Simulation summary

Al8HfMn4 (I4/mmm, tetragonal) | r2SCAN | ε″ (interband, 0.5 eV) 79 | ε″ (interband, 0.75 eV) 53 | ε″ (interband, 1 eV) 35 | ε″ (interband, 1.25 eV) 28 | ε″ (interband, 1.5 eV) 22 | ε″ (interband, 2 eV) 16
La2Pd9Ga (Cmmm) | r2SCAN | gallium 4s occupation number per atom 1.2 | mean energy of the filled gallium 4s states measured from the Fermi level -6.95 eV | gallium 4p occupation number per atom 2.1 | mean energy of the filled gallium 4p states measured from the Fermi level -3.28 eV
Al2BaSn2Sr2 (Immm, orthorhombic) | PBEsol + spin-orbit coupling | a-axis resistivity at 300 K 36 μΩ cm | 300 K resistivity in the b direction 62 μΩ cm | ρc(300 K) 370 μΩ cm
(101)-oriented ordered InSb0.5P0.5 surface (I-42d, tetragonal) | r2SCAN+rVV10 | surface energy 0.80 J/m2
La3NSb (P4/mbm, tetragonal) | r2SCAN+rVV10 | bulk elastic modulus 80 GPa
Al2Br6Pr3Tb3 (Fmmm, orthorhombic) | vdW-DF2 | mass per unit volume 5.20 g/cm^3 | DOS at EF 0.19 per eV per atom
GdNbO4(010) (C2/c) covered by Ag(110) (Fm-3m) | r2SCAN+rVV10 with HSE06 band edges (remark: this method failed a lab check: a barrier's change between two metals on one substrate; 4f levels left out) | Schottky barrier to the conduction band 0.747 eV | Schottky barrier to the valence band 4.44 eV
C12H18Mn3N4O18 (P-1, triclinic) | r2SCAN+U+rVV10 | hydrostatic pressure coefficient of the energy gap -189 meV/GPa | calculated bandgap volume deformation potential αV 5.55 eV | calculated direct-gap volume deformation potential aV 4.56 eV | relative change in magnetic moment per unit volumetric strain, (dM/M)/(dV/V) 0.01 | K 29.4 GPa
BaFS2Sb (P-1, triclinic) | r2SCAN+rVV10 | rigidity modulus 16.3 GPa | Young's modulus 41.2 GPa | Poisson coefficient 0.26 | mass per unit volume 4.54 g/cm^3 | K 28.1 GPa | AU 0.60
C6H16F4N2Si (P21, monoclinic) | r2SCAN+rVV10 shifted to the HSE06 gap | refractive index in the long-wavelength limit 1.52 | high-frequency relative permittivity 2.32 | n(589 nm) 1.53 | Δn(λ → ∞) 0.010 | Δn at 589 nm 0.011 | Abbe's number 86
Al2La2PdPt (Pmc21, orthorhombic) | r2SCAN | reflectance at a wavelength of 450 nm 49 % | reflectance at a wavelength of 550 nm 51 % | reflectance at a wavelength of 633 nm 53 % | reflectance at a wavelength of 650 nm 54 %
Hg2Pb2Se5Zn (I-4m2, tetragonal) | LDA | calculated band-gap energy 0.67 eV
C8H5NiS3Se2 (P21, monoclinic) | r2SCAN+rVV10 shifted to the HSE06 gap | calculated optical absorption onset relative to Eg 0.03 eV | optical absorption edge at 10 μm⁻¹ (direct transitions only) 1.50 eV | ideal solar cell efficiency η (thickness L = 0.5 μm, direct absorption) 27.2 %
bilayer Ta2NiS6 | r2SCAN+rVV10 (remark: this method failed a lab check: work of separation) | W_sep 0.325 J/m2
NbC2H6SeCl5 (Cmc21) | r2SCAN+rVV10 shifted to the HSE06 gap | calculated optical absorption onset relative to Eg 0.07 eV | optical absorption edge at 10 μm⁻¹ (direct transitions only) 2.77 eV | α at 589 nm (direct transitions only) 0.00 per μm | ideal solar cell efficiency η (thickness L = 0.5 μm, direct absorption) 8.5 %
Br6K2ScTl (R3, rhombohedral) | r2SCAN+rVV10 | me* (∥ ab) 3.1 m₀ | conduction-band effective mass along c 2.9 m₀
AgBaGa (P213, cubic) | r2SCAN | ε″ (interband, 3 eV) 9.3 | ε″ (interband, 5 eV) 2.6
lanthanum borogermanate (P31, trigonal), temperature: 600 K | r2SCAN | cubic anharmonic force as a percentage of the harmonic force at classical thermal displacements 19 | 4ph percentage of the scattering rate of heat-carrying modes 16 | percentage of κ_lat carried by phonon coherences 35
CaC2O4 (Pmna), F on O's site, site 4h at 0 0.47 0.18 | r2SCAN with HSE06 band edges | unpaired electron count at charge +1 0.00 | unpaired electron count at charge 0 1
Sc2Pt2Ga3Ge (Cm) | r2SCAN | CIELAB lightness L* 78 | a* 0.00 | color parameter b* 3 | C*ab 3
La2MgSr (Immm, orthorhombic) | r2SCAN | nearest-neighbour bond length d(La–Mg) 3.43 Å | nearest-neighbour bond length d(Sr–Mg) 3.54 Å
Ga2Ni3Tm (P6/mmm, hexagonal) | r2SCAN (remark: metallic, and in good metals electrons carry most of the heat) | Pugh ratio (K/G) 2.04 | longitudinal wave velocity 5.05 km/s | transverse speed of sound 2.75 km/s | average sound velocity 3.07 km/s | Debye temperature TD 376 K | minimal lattice thermal conductivity (k_min) 0.99 W/m·K
Mg3Mn2Ti5N10 (Cm) | r2SCAN | maximum local moment m_max 3.56 Bohr magnetons | volume magnetization μ0M 0.00 T | unsigned degree of spin polarisation at EF 0.00 % | energy change from FM to the most stable non-FM ordering -8 meV per magnetic atom
Pt2Ta (Immm, orthorhombic) | r2SCAN, with independent particles | film extinction coefficient at 365 nm 3.09 | 365 nm refractive index (RI) of the film 3.68
(110)-oriented BaMn2O7Si2 surface (C2/c, monoclinic), terminated by O over O and O, from the bulk band edges | r2SCAN+U | surface ionization energy 5.39 eV
CuGeAsTe (I212121), carriers: holes | HSE06 | HSE06 hole effective mass along the lightest direction 0.14 m₀ | HSE06 hole effective mass along the heaviest direction 0.35 m₀ | assured DOS mass md* for holes from HSE06 0.21 m₀ | p-type Fermi surface complexity factor calculated with the HSE06 hybrid functional 0.8 | assured HSE06 complexity factor for holes 0.8 | HSE06 minimum direct VB1–VB2 splitting near the VBM 0.11 eV
indium(I) sulfide (P31m, trigonal), holes | r2SCAN + spin-orbit coupling (remark: The undoped crystal's own electrons and holes change the coefficient by 10 μV/K or more up to 10²⁰ per cm³ at 300 K, up to 10²⁰ at 600 K and up to 10²¹ at 900 K, and the second set's often at heavier doping and lower temperature too. Those values hang on the overlap, and on giving electrons and holes the same relaxation time. r2SCAN can close a real gap. HSE06 gives these bands no gap) | maximum S²σ/τ at 300 K 12 ×10¹⁰ W/(m K² s) | maximum S²σ/τ at 600 K 32 ×10¹⁰ W/(m K² s) | maximum S²σ/τ at 900 K 53 ×10¹⁰ W/(m K² s)
LaRuAs2 (I4/mmm) | r2SCAN | real part of the dielectric constant at a wavelength of 633 nm -0.82 | absorptive part ε2 of the complex permittivity for 633 nm light 17
wurtzite AlN (P63mc), Zr on Al's site next to interstitial H | PBE0 | E(0/2+) - E_VBM 2.79 eV | E(−/0) - E_VBM 5.50 eV
La2SeTe4Zr (Pnma, orthorhombic) | r2SCAN+rVV10 | magnetic moment 0.00 μB per atom
SrWO4 (Cmc21) | r2SCAN (remark: has imaginary modes; without LO-TO splitting) | maximum zone-center phonon frequency (no LO-TO splitting) 885 cm⁻¹ [experiment: SrWO4 (I41/a): highest zone-centre phonon 921 cm⁻¹ (room-temperature Raman scattering)]
C16H12FIO3S (P-1, triclinic) | r2SCAN+rVV10 | sulfur 3p occupation number per atom 1.6 | normalized first moment of the occupied S 3p projected density of states about the VBM -7.42 eV | iodine 5p occupation number per atom 5.0 | normalized first moment of the occupied I 5p projected density of states about the VBM -1.67 eV | fluorine 2p occupation number per atom 5.2 | normalized first moment of the occupied F 2p projected density of states about the VBM -6.10 eV